Computed values

At the DFT-PBEsol level, KNi₂AlO₆ in P3̄1m, trigonal shows a strongest Raman line above 50 cm⁻¹ of 602 cm⁻¹, a scattering efficiency of the strongest Raman line above 50 cm⁻¹ of 1927.8 10⁻⁹ per cm and steradian, a scattering efficiency of all the Raman lines above 50 cm⁻¹, longitudinal ones aside of 3861.2 10⁻⁹ per cm and steradian, a share of the strongest Raman line in the spectrum's area of 50 % and a highest vibration at Γ, without the longitudinal shift of 669 cm⁻¹.
At the DFT (LDA) level, a (112̄0)-oriented surface of EuGe2-type BaSi₂ (thickness t = 8.2 Å) shows a work function of 3.31 eV.
At the DFT-r2SCAN level, Cs₂AgIrO₅ in Fmm2, orthorhombic shows a calculated band gap of 0.67 eV.
At the DFT-r2SCAN level, beta-cristobalite SiO₂ in I4̄2d, tetragonal ((110) biaxial strain, ε = -3%) shows a lattice constant a of 4.900 Å, a lattice constant c of 7.105 Å, a density of 2.341 g/cm³, a mean distance to the nearest neighbour of 1.611 Å, a shortest distance from O to its first shell of neighbours of 1.611 Å and a longest distance from O to its first shell of neighbours of 1.612 Å. In the lab, unstrained SiO2 (amorphous, fused quartz glass) shows a density of 2.2 g/cm³ (293 K). In the lab, unstrained SiO2 (β-cristobalite, I-42d) shows a = 5.07, c = 7.17 Å.
At the DFT-PBEsol level, antifluorite Rb₂Te (under uniaxial strain of -3% in the [001] direction) shows a bulk modulus of 13 GPa.
According to DFT-r2SCAN, alpha-Ta₂C (under uniaxial strain of +3% in the [0001] direction) has a volume of 14.0 Å³/atom. Measurements on unstrained Ta2C (P-3m1) find a volume of 13.77 Å³/atom (293 K, diffraction).
At the DFT-r2SCAN level, ThAuIn in P6̄2m, hexagonal shows a density of 12.23 g/cm³, an energy above competing phases of 47 meV/atom, a cohesive energy of 4.58 eV/atom and a states at Fermi level of 0.43 per eV per atom.
According to rev-vdW-DF2, Cs₂Ta₃I₅Cl₄ in C2/m, monoclinic (remark: the crystal is unstable) has an energy to give off solid I of 0.60 eV per I atom.
According to HSE06@PBE, Al₃P₂As in P3m1, trigonal ((101̄0) plane strained biaxially by +2.25%, remaining dimensions unchanged) has a calculated smallest direct gap of 2.928 eV.
At the DFT (LDA) level, WMoSe₄ in P6̄m2, hexagonal ((0001) biaxial strain, ε = -1.2%) shows a volume of 19.3 Å³/atom.
According to PBE0, KZnSb in P6̄m2, hexagonal has a calculated band gap of 1.99 eV.
According to TPSS, MgTiSe3 in R-3 (remark: doubtful: it includes the strain energy of another functional's geometry) has an energy of formation of -1.16 eV/atom.
According to DFT-HSE06, K₂CdSn₄ in I4̄2m, tetragonal has a calculated least direct gap of 1.08 eV.
At the DFT-PBE level, HfWO4 in Cmmm shows a lattice constant a of 6.820 Å, a lattice constant b of 6.997 Å, a lattice constant c of 3.062 Å, a density of 9.690 g/cm³, a mean distance to the nearest neighbour of 2.045 Å and a shortest distance between two atoms of 2.020 Å.
At the r²SCAN+rVV10 level, Rb2PdPb6 in P-62m shows a highest plasma frequency of 4.73 eV and a ratio of the highest to the middle plasma frequency of 3.3.
According to DFT-r2SCAN, NaLa₈H₈S₆ in R3̄m, rhombohedral has a volume of 19.6 Å³/atom.